Experimental results

SnMg2 (cubic, Fm-3m, Z = 4) by measurement -> unit cell volume 311.5 Å³, or 25.96 Å³ per atom
PrTl (B2, Pm-3m, 2 atoms per cell) by measurement -> unit cell volume 59.09 Å³, or 29.55 Å³ per atom
Ca5Ge3 (I4/mcm, Z = 4, diffraction) by measurement -> unit cell volume 886.1 Å³, or 27.69 Å³ per atom
SbH15C6S (P31c, 46 atoms per cell, 150 K, diffraction) by measurement -> unit cell volume 468.2 Å³, or 10.18 Å³ per atom
Tm2Cu2O5 (Pna21, 36 atoms per cell, diffraction) by measurement -> unit cell volume 459.2 Å³, or 12.75 Å³ per atom
HoIr2 (C15 Cu2Mg type, Fd-3m, Z = 8) by measurement -> unit cell volume 420.2 Å³, or 17.51 Å³ per atom
Bi2O3 (P21/c, 20 atoms per cell, diffraction) by measurement -> unit cell volume 326.9 Å³, or 16.35 Å³ per atom
Mn3B4 (Immm, Z = 2, diffraction) by measurement -> unit cell volume 115.4 Å³, or 8.24 Å³ per atom